Calculated properties

When CsPrCoS<sub>3</sub>(110) surface in No. 63 is calculated with r2SCAN+rVV10, the surface energy is 0.60 J/m².
We ran HSEsol on Mn<sub>2</sub>IrCo<sub>2</sub>PtAl<sub>2</sub> in No. 115 and found that its magnetic moment is 1.26 μB per atom.
When a disordered solid solution of Ga<sub>x</sub>B<sub>1−x</sub>N (x = 0.969) in No. 216 is calculated with r²SCAN, the mixing energy is 27.6 meV/atom, the interaction parameter is 1.849 eV per shared site, the density is 6.09 g/cm³ and the volume above Vegard's law is 0.0 %.
When FrPaTe3 in Pm-3m is calculated with r2SCAN+rVV10, the calculated band gap is 0.56 eV.
When C12H14Br2N2PdS in P-1 is calculated with r2SCAN+rVV10, the electrons per atom (filled shells, N 2p) is 3.0, the band centre from the valence band top (filled shells, N 2p) is -6.02 eV, the electrons per atom (filled shells, H 1s) is 0.7, the band centre from the valence band top (filled shells, H 1s) is -5.96 eV, the electrons per atom (filled shells, Pd 4d) is 8.9 and the band centre from the valence band top (filled shells, Pd 4d) is -1.79 eV.
When FePt<sub>15</sub>Zn<sub>4</sub> in No. 123 is calculated with r²SCAN, the electrons per atom (filled shells, Fe 3d) is 6.4, the band centre from the Fermi level (filled shells, Fe 3d) is -4.12 eV, the electrons per atom (filled shells, Pt 5d) is 9.0, the band centre from the Fermi level (filled shells, Pt 5d) is -3.42 eV, the electrons per atom (filled shells, Zn 3d) is 10 and the band centre from the Fermi level (filled shells, Zn 3d) is -7.14 eV.
When a neutral F vacancy in Cs2TeO2F4 in C2/m (36-atom cell) is calculated with r²SCAN, the net spin moment of the cell is 1 μB and the largest spin moment on one atom is 0.307 μB.
We ran GGA-PBEsol on Ga<sub>2</sub>GeS in No. 122 (remark: without LO-TO splitting) and found that its highest zone-center phonon is 291 cm⁻¹.
We ran r²SCAN on Ra<sub>2</sub>CeO<sub>4</sub> in No. 55 and found that its field gradient Vzz (Ra) is -33.5 ×10²¹ V/m², its field gradient's asymmetry (Ra) is 0.22, its field gradient Vzz (Ce) is 23.8 ×10²¹ V/m² and its field gradient's asymmetry (Ce) is 0.18.
We ran r2SCAN+U on La<sub>2</sub>ZnMnO<sub>6</sub> in No. 14 and found that its mean phonon frequency (La) is 129 cm-1, its mean phonon frequency (Zn) is 191 cm-1, its mean phonon frequency (Mn) is 346 cm-1 and its mean phonon frequency (O) is 393 cm-1.
When the (103) surface of YRh2Si2 in I4/mmm (ending in Rh over Si) is calculated with r²SCAN, the work function is 4.20 eV.
We ran r²SCAN on Cu<sub>2</sub>MgSiSe<sub>3</sub>S in No. 8 (remark: signs depend on the cell's orientation) and found that its piezoelectric stress coefficient (e31) is -0.17 C/m², its piezoelectric stress coefficient (e32) is 0.23 C/m², its piezoelectric stress coefficient (e33) is 0.09 C/m² and its piezoelectric stress coefficient (e35) is 0.02 C/m².
We ran r2SCAN+rVV10 on C10H12O4 in P-1 and found that its hole mass (at 25° from [10−1]) is 0.88 m_e, its hole mass (at 10° from b) is 3.5 m_e and its hole mass (at 17° from [111]) is 10 m_e.
We ran PBEsol+DMFT on CaNi2SiAs in I4mm and found that its largest lasting moment of a d shell in the paramagnet is 0.075 μB and its largest instantaneous moment of a d shell is 0.965 μB.
We ran r²SCAN on scheelite-type BaWO<sub>4</sub> in No. 88 and found that its mean linear thermal expansion at 300 K is 11.5 ppm/K, its fully quasi harmonic thermal expansion at 300 K is 12.2 ppm/K, its mean Gruneisen parameter at 300 K is 1.11, its thermal pressure at 300 K is 2.1 MPa/K, its zero point swelling is 0.54 % of volume and its volume at 300 K is 17.05 Å³/atom. Experimentally, it has a linear thermal expansion coefficient of 4.8 10⁻⁶/K (single crystal, in the basal plane, 298.15 to 573.15 K).
We ran r²SCAN on Y<sub>8</sub>P<sub>3</sub>Se<sub>4</sub>S in No. 166 and found that its interband ε2 (0.5 eV) is 28, its interband ε2 (0.75 eV) is 6.4, its interband ε2 (1 eV) is 4.3, its interband ε2 (1.25 eV) is 12, its interband ε2 (1.5 eV) is 5.3 and its interband ε2 (2 eV) is 2.2.
When MgSc<sub>2</sub>TiS<sub>6</sub> in No. 148 is calculated with r²SCAN, the calculated band gap is 1.16 eV.
We ran GGA-PBEsol on Zr<sub>2</sub>VB<sub>4</sub> in No. 71 and found that its lowest optical phonon at the zone centre (negative if imaginary) is 179.4 cm⁻¹.
When Ag<sub>2</sub>MoS<sub>4</sub> in No. 121 is calculated with r²SCAN, the magnetic moment is 0.00 μB per atom.
When K2PtC2 in P-3m1 (at 300 K) is calculated with r²SCAN, the frequency below which heat is carried (50%) is 57 cm-1 and the frequency below which heat is carried (90%) is 419 cm-1.
When LaMgAg in No. 189 is calculated with r²SCAN, the superconducting gap is 0.33 meV, the gap spread is 22 %, the London penetration depth is 81 nm, the coherence length is 120 nm, the Sommerfeld coefficient with phonon enhancement is 12 mJ/(K² mol of formula units) and the states of both spins at Fermi level is 1.05 per eV per atom.
When a substitutional zinc impurity at the lithium site in α-Li<sub>2</sub>O (in the growth environment that most promotes this defect) is calculated with r2SCAN with HSE06 band edges, the formation energy with Fermi level in mid gap is 1.13 eV.
We ran r2SCAN+rVV10 on Ca<sub>2</sub>SnSe<sub>3</sub> in No. 71 and found that its bulk over shear modulus is 1.68, its longitudinal sound speed is 4.61 km/s, its transverse sound speed is 2.65 km/s, its mean sound speed is 2.95 km/s, its Debye temperature is 295 K and its minimum lattice thermal conductivity is 0.62 W/(m K).
When rock salt CrC ((110)-plane biaxial strain: +1.6%, cell clamped out of plane) is calculated with SOGGA, the magnetic moment is 0.40 μB per atom.
We ran r²SCAN on shandite-type Rh<sub>3</sub>Pb<sub>2</sub>Se<sub>2</sub> (remark: metallic, and in good metals electrons carry most of the heat) and found that its electronic thermal conductivity by Wiedemann Franz at 300 K is 8.5 W/(m K), its bulk over shear modulus is 2.08, its longitudinal sound speed is 3.75 km/s, its transverse sound speed is 2.03 km/s, its mean sound speed is 2.26 km/s, its Debye temperature is 248 K and its minimum lattice thermal conductivity is 0.59 W/(m K).
We ran r²SCAN on Ca2HgZnTe4 in I-42m and found that its bulk modulus is 33 GPa.
We ran SCAN on a substitutional phosphorus impurity at the tellurium site (site 2 of 2) in Ge<sub>8</sub>SSe<sub>5</sub>Te<sub>2</sub> in No. 6 (substitution level 1/4) and found that its calculated widest gap near the Fermi level is 0.728 eV and its calculated gap between filled and empty levels is 0.000 eV.
When Ba<sub>2</sub>CdTe<sub>3</sub> in No. 62 is calculated with r2SCAN+rVV10, the calculated least direct gap is 1.79 eV and the calculated band gap with spin-orbit coupling is 1.56 eV.
We ran r²SCAN on TiCu<sub>5</sub>Au<sub>6</sub> in No. 71 and found that its absorption of a small sphere in water (400 to 700 nm) is 14 μm²/μm³ and its absorption of a small sphere in water (700 to 1350 nm) is 3.7 μm²/μm³.
When TiTaPd<sub>6</sub> in No. 123 is calculated with r²SCAN, the resistivity times mean free path along worst axis is 28.3 ×10⁻¹⁶ Ω m².
When a tetragonal TiAl<sub>3</sub>(001)/orthorhombic BaB<sub>2</sub>Se<sub>6</sub>(001) stack is calculated with r2SCAN+rVV10 (remark: this method failed a lab check: work of separation), the work of separation is 1.90 J/m².
When Ni6Ga2N in P4/mmm is calculated with r²SCAN, the states at the Fermi level per eV per atom of its element (Ni 3d) is 0.90, the states at the Fermi level per eV per atom of its element (Ga 4s) is 0.074, the states at the Fermi level per eV per atom of its element (Ga 4p) is 0.20 and the states at the Fermi level per eV per atom of its element (N 2p) is 0.52.